chalcopyrite CuGaS2 was studied in rev-vdW-DF2, under hydrostatic pressure, where its bulk modulus K equals 79 GPa. Experiment gives it a bulk modulus of 97 GPa.